tetragonal TiCo₂Al₅ [I4/mmm, no. 139] was studied in DFT-HSE06, where its formation energy equals -0.44 eV/atom. Within r²SCAN+D3(BJ)-ATM+SOC, rhombohedral Cu₂SnCl₆ [R3, no. 146] is found to have a formation energy of -0.93 eV/atom. monazite EuPO₄ was studied in RPBE, where its formation energy equals -2.50 eV/atom. Experimentally, it has a formation enthalpy of -1870 kJ/mol (powder, 298 K, oxide melt solution calorimetry). hexagonal Mg₃RhIn₃Ge₂ [P6̄2m, no. 189] was studied in DFT-r2SCAN, where its formation energy equals -0.25 eV/atom. Within DFT-r2SCAN, Hf3Co2 [C2/m] is found to have a formation energy of -0.23 eV/atom. Within DFT-r2SCAN, tetragonal CaPd₄Bi₂ [P4₂/mnm, no. 136] is found to have a formation energy of -0.45 eV/atom. ScAlO3 perovskite [Pnma] was studied in DFT-r2SCAN, where its formation energy equals -3.58 eV/atom. Within DFT-r2SCAN, rhombohedral Hg₃BeTe₄ [R3m, no. 160] is found to have a formation energy of -0.19 eV/atom. Within DFT-r2SCAN, tetragonal Y₁₇Zr₂N₂₁ [P4mm, no. 99] is found to have a formation energy of -1.83 eV/atom. Within DFT-r2SCAN, orthorhombic KInMo₂O₈ [Pnma, no. 62] is found to have a formation energy of -2.14 eV/atom. rock-salt AgBr was studied in PET-OMATPES (a learned potential that was trained on r²SCAN), at its own relaxed structure and not DFT's, where its formation energy equals -0.45 eV/atom. As measured, AgBr (Fm-3m) has a formation enthalpy of -100.4 kJ/mol (bromargyrite, 298 K). Within MS-B86bl, orthorhombic SrAg₂Pd [Cmcm, no. 63] (remark: doubtful: it includes the strain energy of another functional's geometry) is found to have a formation energy of -0.28 eV/atom. Within DFT-HSE06, orthorhombic Mn₂Fe₃Pt₂Pd [Pmm2, no. 25] (remark: not the ground state) is found to have a formation energy of -0.47 eV/atom. tetragonal MgMnCu₄Ga₂ [P4/mmm, no. 123] was studied in DFT-r2SCAN, where its formation energy equals -0.13 eV/atom. Within r²SCAN+D3, KH [Fm-3m] is found to have a formation energy of -0.33 eV/atom. As measured, it has a formation enthalpy of -57.7 kJ/mol (fcc). V3CoRu2 [Cmmm] was studied in DFT-r2SCAN, where its formation energy equals -0.27 eV/atom. Within DFT-r2SCAN, orthorhombic Ba₂Pt₈Ge [Amm2, no. 38] is found to have a formation energy of -0.67 eV/atom. SrMgAuAg [R3m] was studied in DFT-PBEsol, where its formation energy equals -0.45 eV/atom. Within DFT-PBEsol, tetragonal Nb₃Cu₄ [I4/mmm, no. 139] is found to have a formation energy of 0.15 eV/atom. hexagonal OsIr [P6̄m2, no. 187] was studied in DFT-r2SCAN, where its formation energy equals 0.03 eV/atom. Within DFT-HSE06, orthorhombic Zr₃WN₆ [Cmc2₁, no. 36] is found to have a formation energy of -1.27 eV/atom. Within DFT-r2SCAN, tetragonal MgRh₂Bi [P4/mmm, no. 123] is found to have a formation energy of -0.30 eV/atom. tetragonal GaAl₄N₂As₃ [I4̄m2, no. 119] was studied in DFT-r2SCAN, where its formation energy equals -0.62 eV/atom. InTaO [C2/m] was studied in DFT-r2SCAN, where its formation energy equals -1.36 eV/atom.